Computed values

1. MoPoO4(SeO3) [P3m1]: HSE06 hybrid DFT calculated Eg 4.0 eV
2. CrVO4 [P2/c]: r2SCAN+U formation energy per atom -2.3 eV/atom
3. 2H-CuScO2 [P63/mmc]: a calculation of effective masses (r2SCAN on HSE06's structure, without spin-orbit coupling) average effective mass of holes 3.29 m_e, electron density-of-states effective mass 2.27 m_e, electron effective mass in the lightest direction 1.06 m_e, maximum directional electron effective mass 1.21 m_e, interband spacing to the next-higher band at the electron band edge 0.72 eV, hole DOS mass 19.70 m_e
4. GeSi3 [P3m1], -1% biaxial strain parallel to (0001): DFT (PBEsol) elastic modulus C33 208.1 GPa, elastic modulus C44 45.99 GPa, ΔE vs. the undeformed cell 2.831 meV per atom, average in-plane stress (tensile positive) -2.227 GPa, ν (Hill average) 0.237, vL (polycrystal) 7.338 km/s
5. rock-salt PbTe [Fm-3m]: DFT (PBEsol) lattice thermal conductivity at 300 K, averaged over x, y and z 2.531 W/m·K, isotopically pure lattice thermal conductivity κ_pure at 300 K, averaged over x, y and z 2.542 W/m·K; vs expt.: thermal conductivity = 2.5 W/(m K) (300 K)
6. strontium tin telluride (SrSn3Te4) [Pm-3m]: r2SCAN meta-GGA (remark: doubtful) SnTe–SrTe mixing energy (Fm-3m endmembers as reference) 30.95 meV per atom
7. intermetallic TiRe2Al [Fm-3m]: r2SCAN meta-GGA compression modulus 237 GPa
8. intermetallic CoCu [P-3m1]: DFT (PBEsol) density of electronic states g(E) within roughly 0.2 eV on either side of the Fermi level 0.580 states/eV per atom, Fermi velocity averaged over the Fermi surface 4.497 10⁵ m/s, spin polarization P close to the Fermi level -43.63 %, GH 79.54 GPa, VRH Young's modulus 209.9 GPa, elastic modulus C11 322.8 GPa
9. rubidium cerium gold selenide (RbCeAuSe3) [Cmcm]: HSE06 hybrid DFT calculated direct band gap 1.58 eV
10. CePt5Sb [R-3m]: r2SCAN meta-GGA highest magnetic moment on any atom 0.80 μ_B, saturation magnetization 0.00 T, Fermi-level spin polarization magnitude 0.0 %
11. C15 CaPd2 [Fd-3m]: revPBE average volume per atom 20 A^3/atom
12. intermetallic MgCuAl [Imma], wavelength: 250, thickness: 10: DFT (PBEsol) lowest plasma energy Ep over electric-field directions 5.47 eV, optical reflectance for 250 nm light 65 %, negative of the ratio of the real to the imaginary part of the permittivity at 250 nm 1.35, L* 90, CIELAB red–green component 1, b* (yellowness/blueness) -1
13. cesium gallium oxide (CsGaO2) [Cm]: r2SCAN meta-GGA density ρ 4.50 g/cm^3, atomization energy per atom 4.28 eV/atom
14. strontium nickel carbide (SrNiC2) [Amm2], (100) facet, spin polarization neglected: r2SCAN meta-GGA E_vac − EF 2.2 eV
15. nickel fluoride (NiF3) [R-3]: HSE06 hybrid DFT calculated Eg 2.7 eV
16. rock-salt LiH: r2SCAN+rVV10 calculated Eg 3.6 eV
17. tantalum rhodium boride (Ta4RhB4) [C2/m]: DFT (PBE) density ρ 13.69 g/cm^3, formation energy with respect to competing phases 36 meV per atom, atomization energy per atom 7.77 eV/atom, DOS at the Fermi level 0.42 per eV per atom
18. Cs2Cd6O7 [P42/mnm]: r2SCAN meta-GGA density ρ 6.92 g/cm^3, formation energy with respect to competing phases 33 meV per atom, atomization energy per atom 3.07 eV/atom
19. GdSbF6 [R3]: r2SCAN+rVV10 net magnetic moment μ 0.9 μ_B/atom
20. calcium uranium tantalum oxide (Ca4UTaO9) [P3c1]: r2SCAN meta-GGA density ρ 5.64 g/cm^3, atomization energy per atom 6.53 eV/atom
21. ZnAl2Se4 [Fd-3m]: DFT (PBEsol) softest optical mode frequency at q = 0 (negative if unstable) 86.01 cm^-1, lattice thermal conductivity at 300 K, averaged over x, y and z 9.000 W/m·K, isotopically pure lattice thermal conductivity κ_pure at 300 K, averaged over x, y and z 9.221 W/m·K
22. Hg3OCl [P-1]: r2SCAN+rVV10 formation energy per atom -0.4 eV/atom
23. cubic ReO3 [Pm-3m]: DFT (PBEsol) softest optical mode frequency at q = 0 (negative if unstable) 367.4 cm^-1, total EPC strength λ 0.186, electron MFP at 300 K 28.21 nm
24. Ga2AlAs2Sb [I-4m2]: MACE-MPA-0 (machine-learned potential) softest optical mode frequency at q = 0 (negative if unstable) 64.32 cm^-1